Calculated properties

Compound	Space group	System	Method	Result	lab value
CuAuSn	F-43m, cubic	-	DFT (PBEsol)	minimum optical phonon frequency ω_min at the Γ point (imaginary modes negative) 104.8 cm^-1; average linear CTE at room temperature 16.22 ×10⁻⁶ K⁻¹; thermodynamic Grüneisen parameter γth at room temperature 2.351; heat capacity at room temperature under constant pressure 75.78 J/(mol K); 298.15 K entropy 134.10 J/(mol K)	-
Y5AgSn3	P63/mcm	-	r2SCAN meta-GGA	energy above the ground-state hull 18 meV/atom; cohesive energy (E_coh) 4.46 eV atom⁻¹; DOS(EF) 0.61 per eV per atom; band value of the electronic specific heat coefficient 12.87 mJ/(mol K²); volumetric mass density 6.23 g/cm³; E_form (SOC) -0.768 eV atom⁻¹	-
Ba2Pt4Ga3Sb	P-4m2, tetragonal	-	r2SCAN meta-GGA	energy above the ground-state hull 51 meV/atom; cohesive energy (E_coh) 4.66 eV atom⁻¹; DOS(EF) 0.36 per eV per atom; band value of the electronic specific heat coefficient 8.5 mJ/(mol K²); volumetric mass density 10.57 g/cm³; E_form (SOC) -0.847 eV atom⁻¹	-
rhombohedral LaCuO3	-	-	PBEsol+DMFT	Sommerfeld coefficient γ 3.675 mJ/(mol K²)	-
LaSc2Ag	P4mm, tetragonal	-	r2SCAN meta-GGA	energy above the ground-state hull 58 meV/atom; cohesive energy (E_coh) 3.80 eV atom⁻¹; DOS(EF) 0.72 per eV per atom; band value of the electronic specific heat coefficient 6.84 mJ/(mol K²); volumetric mass density 5.40 g/cm³	-
Cr3WTi2C6	C2/m, monoclinic	-	PBEsol+DMFT	Sommerfeld coefficient γ 46.45 mJ/(mol K²)	-
CaPdPtGa5	Imm2, orthorhombic	-	r2SCAN meta-GGA	energy above the ground-state hull 58 meV/atom; cohesive energy (E_coh) 3.86 eV atom⁻¹; DOS(EF) 0.25 per eV per atom; band value of the electronic specific heat coefficient 4.80 mJ/(mol K²); volumetric mass density 7.92 g/cm³; E_form (SOC) -0.594 eV atom⁻¹	-
ScPd4Sn	C2/m, monoclinic	-	r2SCAN meta-GGA	energy above the ground-state hull 49 meV/atom; cohesive energy (E_coh) 4.66 eV atom⁻¹; DOS(EF) 0.48 per eV per atom; band value of the electronic specific heat coefficient 6.78 mJ/(mol K²); volumetric mass density 9.88 g/cm³; E_form (SOC) -0.704 eV atom⁻¹	-
WNi6Ag	P4/mmm, tetragonal	-	r2SCAN meta-GGA	energy above the ground-state hull 104 meV/atom; cohesive energy (E_coh) 4.78 eV atom⁻¹; DOS(EF) 0.46 per eV per atom; band value of the electronic specific heat coefficient 8.64 mJ/(mol K²); volumetric mass density 11.31 g/cm³; E_form (SOC) 0.067 eV atom⁻¹	-
YMg2Au2Zn2	R-3m	-	r2SCAN meta-GGA	energy above the ground-state hull 40 meV/atom; cohesive energy (E_coh) 3.01 eV atom⁻¹; DOS(EF) 0.45 per eV per atom; band value of the electronic specific heat coefficient 7.42 mJ/(mol K²); volumetric mass density 8.03 g/cm³; E_form (SOC) -0.555 eV atom⁻¹	-
CsPbBr2Cl	Cmcm, orthorhombic	element: Cl	a learned potential, harmonic, at constant volume, without any electrons' part, on a structure that the potential relaxed and DFT didn't	harmonic vibrational heat capacity at T = 298 K using a machine-learning force field (MLFF) 123.0 J/(mol K)	-
SrNiCuZn	R3m, rhombohedral	-	PBEsol+DMFT	Sommerfeld coefficient γ 5.304 mJ/(mol K²)	-
CuFeAlSe4	P4122, tetragonal	-	r2SCAN meta-GGA	energy above the ground-state hull 56 meV/atom; cohesive energy (E_coh) 3.71 eV atom⁻¹; DOS(EF) 0.16 per eV per atom; band value of the electronic specific heat coefficient 2.66 mJ/(mol K²); volumetric mass density 5.57 g/cm³	-
Lu2Zn17	P63/mmc	-	r2SCAN meta-GGA	energy above the ground-state hull 0.0 meV/atom; cohesive energy (E_coh) 2.01 eV atom⁻¹; DOS(EF) 0.24 per eV per atom; band value of the electronic specific heat coefficient 10.6 mJ/(mol K²); volumetric mass density 8.43 g/cm³	-
Ta5Nb6Sb	Immm, orthorhombic	-	r2SCAN meta-GGA	energy above the ground-state hull 86 meV/atom; cohesive energy (E_coh) 6.79 eV atom⁻¹; DOS(EF) 1.15 per eV per atom; band value of the electronic specific heat coefficient 32.5 mJ/(mol K²); volumetric mass density 12.02 g/cm³; E_form (SOC) -0.053 eV atom⁻¹	-
Ca3Cu2O5	Immm, orthorhombic	-	r2SCAN meta-GGA	phonon contribution to the entropy (T = 50 K) 8 J/(mol K); phonon contribution to the entropy (T = 100 K) 43 J/(mol K); phonon contribution to the entropy (T = 200 K) 134 J/(mol K); phonon contribution to the entropy (T = 298 K) 210 J/(mol K); phonon contribution to the entropy (T = 600 K) 367 J/(mol K); phonon contribution to the entropy (T = 1000 K) 491 J/(mol K)	-
alumotantite (AlTaO4)	-	-	r2SCAN meta-GGA	CV,m at 50 K 9.0 J/(mol K); CV,m at 100 K 30.0 J/(mol K); CV,m at 200 K 75.6 J/(mol K); CV,m at 298 K 103.8 J/(mol K); CV,m at 600 K 135.0 J/(mol K); CV,m at 1000 K 144.0 J/(mol K)	AlTaO4 (C2/m): heat capacity 97.08 J/(mol K) (polycrystal, 273 K, DSC)
BaTiP2	R-3m, rhombohedral	-	PBEsol+DMFT	Sommerfeld coefficient γ 2.104 mJ/(mol K²)	-
Ba2Al2Sn5	P4/mmm, tetragonal	-	r2SCAN meta-GGA	energy above the ground-state hull 133 meV/atom; cohesive energy (E_coh) 3.39 eV atom⁻¹; DOS(EF) 0.45 per eV per atom; band value of the electronic specific heat coefficient 9.63 mJ/(mol K²); volumetric mass density 5.88 g/cm³; E_form (SOC) -0.331 eV atom⁻¹	-
Lu3RhNi2	P4/mmm	-	PBEsol+DMFT	Sommerfeld coefficient γ 8.946 mJ/(mol K²)	-
Mg3HfTi2Ag6	Cmmm	+2% uniaxial strain along [100], other dimensions held	PBEsol+DMFT	Sommerfeld coefficient γ 42.46 mJ/(mol K²)	-
Hf6CoSi2	P-62m, hexagonal	-	r2SCAN meta-GGA	energy above the ground-state hull 87 meV/atom; cohesive energy (E_coh) 6.33 eV atom⁻¹; DOS(EF) 0.84 per eV per atom; band value of the electronic specific heat coefficient 17.82 mJ/(mol K²); volumetric mass density 11.88 g/cm³; E_form (SOC) -0.537 eV atom⁻¹	-
V3Ru3Rh2	Pmmm, orthorhombic	-	r2SCAN meta-GGA	energy above the ground-state hull 95 meV/atom; cohesive energy (E_coh) 5.73 eV atom⁻¹; DOS(EF) 0.92 per eV per atom; band value of the electronic specific heat coefficient 17.36 mJ/(mol K²); volumetric mass density 10.16 g/cm³	-
MgAl2Se4	I-42m, tetragonal	-	r2SCAN meta-GGA	minimum optical phonon frequency ω_min at the Γ point (imaginary modes negative) 94.39 cm^-1; average linear CTE at room temperature 7.110 ×10⁻⁶ K⁻¹; thermodynamic Grüneisen parameter γth at room temperature 0.584; heat capacity at room temperature under constant pressure 158.41 J/(mol K); 298.15 K entropy 217.84 J/(mol K)	-
LiCuF4	P21/c	-	r2SCAN meta-GGA	CV,m at 50 K 23.4 J/(mol K); CV,m at 100 K 58.8 J/(mol K); CV,m at 200 K 101.4 J/(mol K); CV,m at 298 K 121.8 J/(mol K); CV,m at 600 K 141.6 J/(mol K); CV,m at 1000 K 146.4 J/(mol K)	-
Li5Sr3Ag2	P4/mbm, tetragonal	-	r2SCAN, harmonic	ω_upper/ω_lower of the lowest phonon gap (r2SCAN, 1 if none) 1.63; zero-point energy (r2SCAN) 29.4 meV/atom; r²SCAN-calculated S_vib at 298 K 385 J/(mol K)	-
NiSiP	F-43m, cubic	-	PBEsol+DMFT	Sommerfeld coefficient γ 4.041 mJ/(mol K²)	-
Fe9Se8	Fm-3m, cubic	-	PBEsol+DMFT	Sommerfeld coefficient γ 547.1 mJ/(mol K²)	-
L12 TaCo3	Pm-3m	+1.5% biaxial strain in the (001) plane, other dimensions held	PBEsol+DMFT	Sommerfeld coefficient γ 12.504 mJ/(mol K²)	-
AuIn4	Ccce, orthorhombic	-	r2SCAN meta-GGA	cohesive energy (E_coh) 2.77 eV atom⁻¹; DOS(EF) 0.40 per eV per atom; band value of the electronic specific heat coefficient 4.70 mJ/(mol K²); volumetric mass density 8.77 g/cm³; E_form (SOC) -0.173 eV atom⁻¹	-
MnAl2	Fddd, orthorhombic	-	PBEsol+DMFT	Sommerfeld coefficient γ 31.02 mJ/(mol K²)	-
AlB2-type MgB2	P6/mmm	-	r2SCAN meta-GGA	CV,m at 50 K 1.2 J/(mol K); CV,m at 100 K 10.5 J/(mol K); CV,m at 200 K 33.0 J/(mol K); CV,m at 298 K 48.3 J/(mol K); CV,m at 600 K 66.0 J/(mol K); CV,m at 1000 K 71.4 J/(mol K)	heat capacity 47.8 J/(mol K) (298 K)